TlNpO$_{3}$ [P4/mbm]
functional: r2SCAN meta-GGA
hull distance: 43 meV/atom
atomisation energy per atom: 5.55 eV atom⁻¹
mass density: 9.94 g/cm^3
formation energy with SOC: -2.548 eV atom⁻¹

orthorhombic tin tungstate
functional: r2SCAN meta-GGA
remark: has imaginary modes; without LO-TO splitting
maximum zone-center phonon frequency (no LO-TO splitting): 974 cm⁻¹
lab value: highest zone-centre phonon 778 cm⁻¹ (powder, micro-Raman spectroscopy)

Y$_{2}$Rh$_{3}$Si(10$\bar{1}$0) slab [P6$_{3}$/mmc], 9.5 Å thick
functional: r2SCAN+SOC
workfunction: 3.20 eV

Ca$_{2}$LaAg [Cmcm]
functional: r2SCAN meta-GGA
nearest-neighbour bond length d(La–Ag): 3.13 Å
nearest-neighbour bond length d(Ca–Ag): 3.14 Å

TlCdIBr2 [P21/m]
functional: r2SCAN shifted to the HSE06 gap with spin–orbit coupling
long-wavelength limit of the optical refractive index n$_{∞}$: 2.14
optical permittivity ε$_{opt}$: 4.58
refractive index n (λ = 589 nm): 2.25
long-wavelength birefringence: 0.059
birefringence Δn at 589 nm: 0.072
constringence: 14

SrNpN$_{3}$ [C2/m]
functional: r2SCAN shifted to the HSE06 gap with spin–orbit coupling
refractive index at 589 nm for light polarized almost perpendicular to the bc plane: 3.03
n(589 nm) at 4° from c: 3.57
refractive index n along [010] at λ = 589 nm: 3.58

Cu$_{2}$In$_{3}$Sn [Fmm2]
functional: r2SCAN meta-GGA
width of the hyperbolic energy window: 0.00 eV
metric chroma (C*): 1
lightness index L*: 92
a* (redness/greenness): -1
colour coordinate b*: 0.0
smallest principal plasma frequency ħω_p: 7.11 eV

Hf2AuC [P63/mmc]
functional: r2SCAN meta-GGA
shear modulus of elasticity: 63.9 GPa
Young's modulus (Y): 170 GPa
ν: 0.33
mass density: 14.3 g/cm^3
bulk modulus under hydrostatic loading: 169 GPa
universal anisotropy factor A$_{U}$: 0.76